Calculated properties

r²SCAN+rVV10 shifted to the HSE06 gap predicts that C₂₀H₁₈S₂ (space group Cmc2₁, no. 36) has a refractive index n (λ → ∞) of 1.84, an electronic dielectric constant of 3.40, a real part of the complex refractive index at 589 nm of 1.90, a long-wavelength birefringence of 0.270, a birefringence value (Δn) at λ = 589 nm of 0.316 and an Abbe value of 20.
r²SCAN+rVV10 shifted to the HSE06 gap predicts that C₁₈H₁₂Br₂O₂ (space group P2₁, no. 4) has a refractive index n (λ → ∞) of 2.01, an electronic dielectric constant of 4.03, a real part of the complex refractive index at 589 nm of 2.20, a long-wavelength birefringence of 0.551, a birefringence value (Δn) at λ = 589 nm of 0.783 and an Abbe value of 4.4.
r²SCAN shifted to the HSE06 gap + spin-orbit coupling predicts that Sillén-type BaBiO2Br (space group Cmcm) has a refractive index n (λ → ∞) of 2.03, an electronic dielectric constant of 4.13, a real part of the complex refractive index at 589 nm of 2.09, a long-wavelength birefringence of 0.138, a birefringence value (Δn) at λ = 589 nm of 0.156 and an Abbe value of 23.
r²SCAN+U shifted to the HSE06 gap predicts that Bi2NiTcO6 (space group P21/c) has a refractive index n (λ → ∞) of 2.57, an electronic dielectric constant of 6.61, a real part of the complex refractive index at 589 nm of 2.71, a long-wavelength birefringence of 0.033, a birefringence value (Δn) at λ = 589 nm of 0.045 and a direct absorption edge (α = 1 μm⁻¹) of 3.10 eV.
r²SCAN shifted to the HSE06 gap gives TlPuO₄ (space group P2₁/c, no. 14) a refractive index n (λ → ∞) of 2.28, an electronic dielectric constant of 5.20, a real part of the complex refractive index at 589 nm of 2.42, a long-wavelength birefringence of 0.184, a birefringence value (Δn) at λ = 589 nm of 0.203 and an Abbe value of 11.
r²SCAN shifted to the HSE06 gap + spin-orbit coupling predicts that Cs₄PbU₃O₁₂ (space group Im-3m, no. 229) has a refractive index n (λ → ∞) of 2.11, an electronic dielectric constant of 4.44, a real part of the complex refractive index at 589 nm of 2.18, an Abbe value of 19, a direct absorption edge (α = 1 μm⁻¹) of 3.43 eV and a calculated optical absorption onset relative to Eg of 0.18 eV.
r²SCAN+rVV10 shifted to the HSE06 gap gives Na₂AgAsSe₄ (space group I-4, no. 82) a refractive index n (λ → ∞) of 2.60, an electronic dielectric constant of 6.75, a real part of the complex refractive index at 589 nm of 3.45, a long-wavelength birefringence of 0.224, a birefringence value (Δn) at λ = 589 nm of 0.734 and a direct absorption edge (α = 1 μm⁻¹) of 1.42 eV.
r²SCAN+rVV10 shifted to the HSE06 gap predicts that GeVTe4 (space group Cmc21) has a refractive index n (λ → ∞) of 4.06, an electronic dielectric constant of 16.5, a real part of the complex refractive index at 589 nm of 4.56, a long-wavelength birefringence of 0.722, a birefringence value (Δn) at λ = 589 nm of 1.472 and a direct absorption edge (α = 1 μm⁻¹) of 0.84 eV.
r²SCAN+rVV10 shifted to the HSE06 gap gives iridium diselenide (space group P-1, no. 2) a refractive index n (λ → ∞) of 3.77, an electronic dielectric constant of 14.2, a real part of the complex refractive index at 589 nm of 4.40, a long-wavelength birefringence of 0.729, a birefringence value (Δn) at λ = 589 nm of 1.779 and a direct absorption edge (α = 1 μm⁻¹) of 1.07 eV.
r²SCAN shifted to the HSE06 gap predicts that Ca₃AlP₃ (space group Cmce, no. 64) has a refractive index n (λ → ∞) of 2.73, an electronic dielectric constant of 7.46, a real part of the complex refractive index at 589 nm of 3.13, a long-wavelength birefringence of 0.053, a birefringence value (Δn) at λ = 589 nm of 0.121 and a direct absorption edge (α = 1 μm⁻¹) of 2.25 eV.
r²SCAN+rVV10 shifted to the HSE06 gap gives (H₅O₂)₂(SeO₄) (space group P-42₁c, no. 114) a refractive index n (λ → ∞) of 1.51, an electronic dielectric constant of 2.29, a real part of the complex refractive index at 589 nm of 1.52, a long-wavelength birefringence of 0.052, a birefringence value (Δn) at λ = 589 nm of 0.053 and an Abbe value of 66.
r²SCAN+rVV10 shifted to the HSE06 gap predicts that CaLaCuSe₃ (space group Pnma, no. 62) has a refractive index n (λ → ∞) of 2.75, an electronic dielectric constant of 7.55, a real part of the complex refractive index at 589 nm of 3.20, a long-wavelength birefringence of 0.049, a birefringence value (Δn) at λ = 589 nm of 0.228 and a direct absorption edge (α = 1 μm⁻¹) of 1.96 eV.
r²SCAN+rVV10 shifted to the HSE06 gap predicts that C₁₆H₁₇NO₄SZn (space group P2₁, no. 4) has a refractive index n (λ → ∞) of 1.80, an electronic dielectric constant of 3.24, a real part of the complex refractive index at 589 nm of 1.88, a long-wavelength birefringence of 0.292, a birefringence value (Δn) at λ = 589 nm of 0.359 and an Abbe value of 10.
r²SCAN+rVV10 shifted to the HSE06 gap predicts that molybdenum(IV) sulfide (space group P-6m2, no. 187) has a refractive index n (λ → ∞) of 3.39, an electronic dielectric constant of 11.5, a real part of the complex refractive index at 589 nm of 4.37, a long-wavelength birefringence of 0.807, a birefringence value (Δn) at λ = 589 nm of 1.859 and a direct absorption edge (α = 1 μm⁻¹) of 2.10 eV. Measurements on MoS2 (2H, P63/mmc) find an electronic permittivity of 15.2 (in the basal plane, 298 K, Lorentz oscillator reflectance fit). Measurements on MoS2 (hexagonal, P63/mmc) find a refractive index of 4.7 (at 589 nm, single value for anisotropic crystal). Measurements on MoS2 (layered, uniaxial, P63/mmc) find a size of the birefringence of 1.34 (at 1550 nm, optically negative, spectroscopic ellipsometry).
r²SCAN shifted to the HSE06 gap + spin-orbit coupling predicts that BiScGeO₅ (space group C2/c, no. 15) has a refractive index n (λ → ∞) of 2.14, an electronic dielectric constant of 4.59, a real part of the complex refractive index at 589 nm of 2.22, a long-wavelength birefringence of 0.046, a birefringence value (Δn) at λ = 589 nm of 0.044 and an Abbe value of 19.
r²SCAN+rVV10 shifted to the HSE06 gap gives Rb2PdSe2 (space group Immm) a refractive index n (λ → ∞) of 2.38, an electronic dielectric constant of 5.64, a real part of the complex refractive index at 589 nm of 2.66, a long-wavelength birefringence of 0.719, a birefringence value (Δn) at λ = 589 nm of 1.103 and a direct absorption edge (α = 1 μm⁻¹) of 2.52 eV.